Simulation summary

[r²SCAN with HSE06 band edges] zircon-type ScPO₄ [I4₁/amd], substitutional manganese on the scandium site, in the growth that favours it most: formation energy at the VBM for charge state -1 = 3.31 eV
[PBEsol] ilmenite-type MgTiO₃, -2.4% uniaxial strain along [1-100]: lowest ω_opt(Γ) (< 0 if imaginary) = 221.3 cm-1, relative permittivity εr (electronic contribution, averaged over directions) = 4.744, directionally averaged long-wavelength refractive index = 2.178 [experimental value: unstrained MgTiO3 (geikielite (hexagonal), R-3): refractive index = 2.19 (mean index)]
[r2SCAN] Cu3Au-type PtCu₃: atomic volume = 12 A^3/atom
[r2SCAN] Mg₆GaBi intermetallic [Amm2]: density of electronic states at εF = 0.30 per eV per atom
[PBEsol] lanthanum gallium aluminum silicide (La₂GaAl₄Si) [Amm2]: E_form = -0.5 eV per atom
[HSE06] Mg₂GeSiN₄ [Pmn2₁], substitutional aluminum on the silicon site (remark: further charges may be stable): (0/1-) acceptor level above the valence band = 0.75 eV, (0/1-) acceptor level below the conduction band = 3.22 eV
[r²SCAN with HSE06 band edges] barium magnesium fluoride (Ba₂Mg₃F₁₀) [C2/m], substitutional aluminum on the magnesium site, site 4i at 0.32 0 0.98: number of unpaired electrons (q = +1) = 0.00, number of unpaired electrons (q = 0) = 1, number of unpaired electrons (q = -1) = 0.00
[r2SCAN] Si(CN₂)₂ [Pn-3m]: energy above the ground-state hull = 222 meV atom⁻¹, cohesive energy = 5.79 eV per atom, ρ_calc = 1.23 g/cc
[r2SCAN] TiNbMo intermetallic [P3m1]: temperature coefficient of resistivity at 300 K = 0.37 % per K, volume resistivity at 77 K = 4.1 micro-ohm cm, resistivity of a 8 nm nanowire along the most favorable of the three axes at 300 K = 27 micro-ohm cm, 300 K current-weighted mean free path of conduction electrons = 3.4 nm, Drude scattering time τ at 300 K = 6.3 fs, electronic thermal conductivity κe at 300 K estimated using the Wiedemann-Franz law = 25 W/(m·K)
[r2SCAN] Ba(NH₃)(BH₄)₂ [Pnma]: valence-band Fröhlich constant = 13.9, mean energy of the longitudinal polar phonons = 37 meV
[r²SCAN+rVV10] Zn₃Te₂Se [Cc]: total magnetic moment per atom = 0.0 μB/atom
[r2SCAN] nickel phosphide (Ni₃P) [Cmcm], (001) slab, top layer Ni, then NiP: displacement of surface nickel atoms away from the middle of the slab = -0.19 angstrom
[r²SCAN with spin–orbit coupling] vanadium nickel germanide (V₂NiGe) [P4/mmm]: magnetocrystalline anisotropy coefficient = 0.23 MJ/m³, magnetic anisotropy energy (MAE) = 0.037 meV per magnetic atom
[r²SCAN+rVV10 with HSE06 band edges] tetragonal W₅Si₃(100)/monoclinic ScTaO₄(010) stack (remark: this method failed a lab check: a barrier's change between two metals on one substrate): electron injection barrier = 1.74 eV, hole injection barrier = 4.05 eV
[r²SCAN+rVV10] cubic Al(111) on top of monoclinic Mg₃P₂O₈(011) (remark: this method failed a lab check: work of separation): W_sep = 0.472 J/m^2
[HSE06] cadmium manganese telluride (Cd₄MnTe₅) [I-4]: computed bandgap energy = 1.9 eV [experimental value: Cd0.8Mn0.2Te (alloy, F-43m): band gap = 1.9 eV (0 K, band-edge photoluminescence)]
[r²SCAN with spin–orbit coupling] indium sulfide (InS) [Pnnm], mobile electrons: (S²σ/τ)_max at T = 900 K = 46 ×10¹⁰ W/(m K² s)
[r2SCAN] Li4Au5 [I4/mmm]: avg. Bader vol. (Li) = 3.5 Å^3, avg. Bader vol. (Au) = 25.5 Å^3
[HSE06] Nb2CSb MAX phase [P63/mmc] (remark: doubtful: it includes the strain energy of another functional's geometry): E_form = -0.5 eV per atom
[r2SCAN] strontium sulfide (SrS₃) [Aea2]: a-axis lattice constant = 6.920 angstrom, b = 8.127 angstrom, lattice parameter c = 7.162 angstrom, ρ_calc = 3.031 g/cc, average distance from each atom to its closest neighbor = 2.310 angstrom
[PET-OMat-S (machine-learned potential)] AgNi₂Ga intermetallic [P4/mmm], on the lattice of PdNi2Ga: lowest ω_opt(Γ) (< 0 if imaginary) = 98.35 cm-1
[r2SCAN] barium palladium germanide (BaPd₄Ge₄) [I4/m]: G-modulus = 26.8 GPa, E = 73.2 GPa, Poisson's ratio = 0.37, ρ_calc = 7.87 g/cc, bulk modulus B = 91.5 GPa, AU = 2.7
[r²SCAN+rVV10] Ac₄SbBr₅ [C2/m]: atomic volume = 38 A^3/atom
[r2SCAN] indium aluminum nitride (InAl₇N₈) [Cm] (remark: without LO-TO splitting): top zone-centre optical mode = 759 cm-1
[TM] Al3B3As4Sb2 [P3m1]: E_form = 0.2 eV per atom
[r2SCAN] SrRhZn₃ intermetallic [P4/nmm]: G-modulus = 22.6 GPa, E = 60.5 GPa, Poisson's ratio = 0.34, ρ_calc = 6.24 g/cc, bulk modulus B = 59.3 GPa, AU = 2.2
[r2SCAN] HfMoNi6 [P-6m2]: room-temperature resistivity = 29 micro-ohm cm
[r2SCAN] Zr₂FePdBi₂ intermetallic [I-42d]: average electron effective mass = 1.10 m₀
[r2SCAN] Na₃Sc₂(BO₃)₃ [R-3c]: mean Bader charge on sodium atoms = 0.89 e, mean Bader charge on scandium atoms = 2.15 e, mean Bader charge on boron atoms = 2.41 e, mean Bader charge on oxygen atoms = -1.58 e
[HSE06] LaBi [P4/mmm], at 6 GPa: electronic DOS in a window of about ±0.2 eV centered on the Fermi energy = 0.426 states/eV per atom
[r2SCAN] calcium selenide (CaSe₃) [Pc], on the lattice of BaSe3 (remark: doubtful: it relaxed to a cell whose proportions differ from the given one's by over 8%): lowest ω_opt(Γ) (< 0 if imaginary) = 30.46 cm-1
[r²SCAN with spin–orbit coupling] Mg₂Sn₂As₃P [C2]: Eg (r2SCAN+SOC) = 1.16 eV